Calculated properties

crystal; space group; system; functional; remark; result; experimental value
strontium metaniobate; Pmc2₁, No. 26; -; r²SCAN; -; volume per atom 13.8 Å^3/atom; SrNb2O6 (P21/c): volume = 13.18 Å³/atom (diffraction)
B1 La1 Mg1 N1; P4/nmm, No. 129; -; r²SCAN; -; compression modulus 96 GPa; -
C2 Cd1 N2 Ni1; P31m, No. 157; -; r2SCAN+rVV10; -; "density ρ 4.56 g/cm³; cohesion energy 4.87 eV atom⁻¹"; -
BaSn; Cmcm; -; phonons alone in r2SCAN, at 300 K; -; electron mean free path λ at 300 K (r2SCAN) 13.2 nm; -
LuAgCd₃Te₅ (lutetium silver cadmium telluride); P3m1, No. 156; -; r2SCAN+rVV10; -; magnetic moment 0.00 μ_B/atom; -
MgZnSe2; R-3m; +3.38% shear strain between [11-20] and [0001]; PBEsol; -; lowest q = 0 optical phonon frequency ν_opt (minus sign if imaginary) 53.65 cm-1; -
rubidium azide; P4/mmm, No. 123; -; r²SCAN; -; electron effective mass m* 0.64 m0; -
Eu1 F6 Si1; R-3m, No. 166; -; r2SCAN+U, with Eu²⁺ and U = 5 eV; -; "r2SCAN+U energy of the lowest unoccupied 4f state 14.7 eV; energy position of the topmost occupied 4f state from r²SCAN+U 3.7 eV"; -
Ca1 F1 N1 Zn1; P4/nmm, No. 129; -; r²SCAN; -; magnetic moment 0.00 μ_B/atom; -
NiS; R3m; -; r²SCAN; -; "density ρ 5.02 g/cm³; formation energy ΔEcp relative to the most competing phases 144 meV/atom; cohesion energy 4.15 eV atom⁻¹; density of states at the Fermi level 0.49 per eV per atom"; density = 5.5 g/cm³ (millerite, given as specific gravity), cohesive energy = 4.12 eV per atom (millerite)
O3-NaRhO2; R-3m; -; PBEsol; -; compression modulus 129 GPa; -
Nb12AlGe2Sb; Fm-3; -; linear response in r2SCAN; -; electron-phonon coupling constant λ (r2SCAN) 1.79; -
InAl3As4; P-43m; -; PBEsol; -; compression modulus 68 GPa; -
Pb₂MnNbO₆ (lead manganese niobium oxide); I2₁2₁2₁, No. 24; -; r2SCAN+rVV10; -; magnetic moment 0.00 μ_B/atom; -
Li-Lu-Sn compound LiLuSn; P6₃mc, No. 186; -; r²SCAN; -; "density ρ 7.63 g/cm³; formation energy ΔEcp relative to the most competing phases -65 meV/atom; cohesion energy 3.72 eV atom⁻¹; density of states at the Fermi level 0.19 per eV per atom"; -
TlSe-type TlInTe2; I4/mcm; -; WC; doubtful: the gap is so narrow that the bands may be crossed or inverted; theoretical min. direct gap 0.388 eV; -
Ge1 Rh1 Sn1 Te6 V1; -; two-dimensional (2D) nanosheet, under an in-plane biaxial strain of +4.8%; HSE06; -; max. atomic spin moment ms 2.049 Bohr magnetons; -
Th-Mg-Ga compound ThMgGa; I4/mmm, No. 139; -; r²SCAN; -; "density ρ 7.39 g/cm³; cohesion energy 3.91 eV atom⁻¹"; -
rock-salt PbSe; Fm-3m; -; PET-OMAD-S (machine-learned potential); -; E_form -0.53 eV atom⁻¹; formation enthalpy = -99.2 kJ/mol (by oxide-melt solution calorimetry)
Cu3TaTe4; P-43m; -; PBE; -; theoretical direct band gap 1.60 eV; -
FeCr₃S₆ (iron chromium sulfide); R3, No. 146; -; r²SCAN; -; "energy of antiparallel relative to parallel spins with identical cell and atomic positions -178.7 meV per magnetic atom; change in E_AFM − EFM per 1% volume expansion 7.88 meV per magnetic atom; ferromagnetic moment size normalised to that in the antiparallel configuration 1.04"; -
VMnSi₄ (vanadium manganese silicide); P4/mmm, No. 123; -; r²SCAN; -; "largest atom-resolved magnetic moment 1.25 Bohr magnetons; μ0M 0.00 T; absolute value of the spin polarization at EF 0.0 %; energy advantage of parallel spin alignment over the best alternative arrangement -41 meV per magnetic atom"; -
Cd1 Cl4 O2 Tl2(001) slab; C2/m, No. 12; -; band alignment in G0W0 (on r2SCAN's bands); -; "surface G0W0 ionization potential 8.73 eV; surface electron affinity χ at the G_0W_0 level 5.89 eV"; -
fluorite CdF2; Fm-3m; -; HSEsol; -; theoretical min. direct gap 5.597 eV; smallest direct gap = 8.4 eV
Heusler Pd₂HfAl; -; -; PBEsol, fully quasi-harmonic; -; full-QHA αV/3 at 300 K (PBEsol) 13.8 ×10⁻⁶ K⁻¹; linear thermal expansion coefficient = 14 10⁻⁶/K (cubic Heusler, 293 to 723 K, high-temperature powder x-ray diffraction)
Rb₂AgFeCl₆ (rubidium silver iron chloride); I4/m, No. 87; -; r2SCAN+rVV10; -; "largest atom-resolved magnetic moment 3.92 Bohr magnetons; μ0M 0.00 T; energy advantage of parallel spin alignment over the best alternative arrangement -55 meV per magnetic atom"; -
Tl₃O₂ (thallium oxide); P-3m1, No. 164; -; r2SCAN+rVV10; -; "density ρ 10.69 g/cm³; formation energy ΔEcp relative to the most competing phases 142 meV/atom; cohesion energy 3.12 eV atom⁻¹; density of states at the Fermi level 0.54 per eV per atom"; -
Cs2 Po1; P4/nmm, No. 129; -; r2SCAN+rVV10; -; magnetic moment 0.00 μ_B/atom; -
cadmium(II) telluride; Cmc2₁, No. 36; -; PBE+D3; -; mh* (harmonic average over directions) 0.190 m0; CdTe (F-43m): hole mass = 0.63 m_e
S7 Se3 Sn5; P3m1, No. 156; P3m1 site ordering, fraction of unlike pairs = 20%; r2SCAN+D3(BJ); -; theoretical electronic band gap 1.17 eV; S7 Se3 Sn5 (alloy, P-3m1): band gap = 1.8 eV (indirect absorption edge at 5-300 K)
B2 CoAl; Pm-3m; +1% uniaxial strain along [001]; PBEsol; -; "density ρ 6.319 g/cm³; mean nearest-neighbour (NN) spacing 2.448 Å; shortest Co nearest-neighbour distance 2.448 Å; largest Co–ligand distance in the first coordination shell 2.448 Å; mean lateral strain ε_lat -0.295 %"; unstrained CoAl (Pm-3m): density = 6.04 g/cm³
Ca₃PCl₃ perovskite; -; -1.5% biaxial strain parallel to (001); PET-MAD-S 1.6+D3(BJ) (machine-learned potential); -; volume per atom 25.1 Å^3/atom; unstrained Ca3PCl3 (Pm-3m): volume = 26.22 Å³/atom (diffraction)